Simulation summary

Formula & Space group & Theory & Isochoric heat capacity (50 K) [J/(mol K)] & Isochoric heat capacity (100 K) [J/(mol K)] & Isochoric heat capacity (200 K) [J/(mol K)] & Isochoric heat capacity (298 K) [J/(mol K)] & Isochoric heat capacity (600 K) [J/(mol K)] & Isochoric heat capacity (1000 K) [J/(mol K)] & experiment \\
\hline
SrBiCuSe3 & P21/m & r2SCAN+rVV10 & 72.6 & 120.0 & 141.0 & 145.8 & 148.8 & 149.4 & - \\
In3O3(PO4) & R3m & DFT-r2SCAN & 48 & 98 & 160 & 197 & 246 & 263 & - \\
VB$_4$O$_7$ & No. 63 & r2SCAN+U & 6 & 31 & 94 & 149 & 239 & 275 & - \\
MgNiPdF$_6$ & No. 102 & r2SCAN+U & 28.8 & 84.6 & 158.4 & 189.0 & 214.2 & 220.5 & - \\
Na$_3$RuO$_4$ & No. 12 & DFT-r2SCAN & 20.0 & 64.8 & 129.6 & 160.0 & 188.0 & 195.2 & - \\
Ba$_2$SrAl$_2$As$_4$ & No. 12 & r2SCAN+rVV10 & 82.8 & 152.1 & 198.9 & 211.5 & 221.4 & 223.2 & - \\
La$_5$Sn$_2$O$_{12}$ & No. 12 & DFT-r2SCAN & 76 & 188 & 334 & 397 & 452 & 466 & - \\
ScAuSi & P-6m2 & DFT-r2SCAN & 19.8 & 42.3 & 62.4 & 68.7 & 73.2 & 74.1 & - \\
CaZn$_2$TeO$_6$ & No. 146 & DFT-r2SCAN & 34 & 84 & 154 & 192 & 232 & 243 & - \\
TlErS2 & R-3m & r2SCAN+rVV10 & 40.0 & 67.6 & 88.8 & 94.4 & 98.4 & 99.2 & - \\
YPt$_2$Si$_2$ & No. 129 & DFT-r2SCAN & 39.0 & 72.5 & 103.5 & 114.0 & 122.0 & 123.5 & - \\
GaCrWO$_6$ & No. 102 & r2SCAN+U & 16.2 & 54.0 & 123.3 & 162.9 & 204.3 & 216.9 & - \\
GaSb$_3$(PO$_4$)$_6$ & No. 146 & DFT-r2SCAN & 71 & 204 & 411 & 537 & 724 & 796 & - \\
2H delafossite CuCrO$_2$ & - & r2SCAN+U & 12.4 & 29.2 & 56.8 & 74.0 & 91.6 & 96.8 & CuCrO2 (R-3m): heat capacity 76.52 J/(mol K) (powder, 298.15 K, DSC and drop calorimetry) \\
BaCaMn$_2$O$_5$ & No. 123 & r2SCAN+U & 22.5 & 74.7 & 148.5 & 181.8 & 211.5 & 219.6 & - \\
Sr$_2$MnHfSe$_5$ & No. 36 & r2SCAN+rVV10 & 91.8 & 165.6 & 206.1 & 216.0 & 222.3 & 224.1 & - \\
KSmF$_4$ & No. 62 & DFT-r2SCAN & 24.0 & 68.4 & 116.4 & 132.6 & 145.2 & 148.2 & - \\
C$_5$H$_{10}$N$_2$O & No. 9 & r2SCAN+rVV10 & 38 & 74 & 117 & 155 & 259 & 335 & - \\
AcBrClF & R3m & r2SCAN+rVV10 & 36.4 & 66.8 & 88.0 & 94.0 & 98.4 & 99.2 & - \\
Ba$_3$La$_4$O$_9$ & No. 146 & DFT-r2SCAN & 112 & 218 & 320 & 357 & 387 & 395 & - \\
K$_2$NaCuF$_6$ & No. 225 & DFT-r2SCAN & 58 & 126 & 192 & 218 & 241 & 246 & - \\
Ca6TiO8 & Fm-3m & DFT-r2SCAN & 24 & 108 & 243 & 303 & 354 & 366 & - \\
Ti$_2$Si & No. 189 & DFT-r2SCAN & 6.3 & 28.5 & 55.2 & 64.8 & 72.0 & 73.8 & - \\
Li$_4$Sm$_3$Ge$_4$ & No. 71 & DFT-r2SCAN & 77 & 150 & 219 & 245 & 266 & 272 & - \\